Simulation summary

Compound	Symmetry	Case	Functional	Remark	Computed band gap [eV]	experiment
LiMnSb	P4/nmm	-	r²SCANh	-	1.18	-
tetragonal AgInTe2	I-42m, #121	biaxial ε∥ = +1%, (110) plane	evGW0@r²SCAN	-	1.89	unstrained AgInTe2 (I-42d): band gap = 1.0 eV (bulk)
tetragonal Li2BaSnSe4	I-42m, #121	-	HSE	-	2.60	band gap = 2.18 eV (powder)
orthorhombic Ca4As3	Pbam, #55	-	HSE	-	1.13	-
CoAu2Zn5	-	(100)-oriented film, ~8 Å thick, indexed on the ordered crystal's axes	r²SCAN	-	0.00	-
monoclinic Na4Li5(BO3)3	C2/c, #15	-	HSE	-	5.80	-
trigonal LuCuTe2	P3m1, #156	-	r²SCANh	-	1.41	-
trigonal CdTiSO6	P-31c, #163	-	DD-RSH-CAM	-	5.12	-
RbNa3Be4Cl12	R32	-	HSE	-	6.92	-
trigonal NiSe2	P-3m1, #164	-	r²SCAN+rVV10	-	0.00	-
tetragonal SiGe	P4122, #91	(001) face, H-terminated 4.2 Å slab	HSE	-	3.35	Si0.5Ge0.5 (alloy, amorphous): optical gap = 1.45 eV (film, hydrogenated a-Si,Ge:H, about 50 at.% Ge, glow discharge, Tauc plot)
tetradymite-type Sb2SeTe2	-	[1-100]–[0001] shear strain: +6.75%	r²SCAN+rVV10	doubtful: the gap is so narrow that the bands may be crossed or inverted	0.13	unstrained Sb2SeTe2 (R-3m): band gap = 0.34 eV (296 K, optical transmission)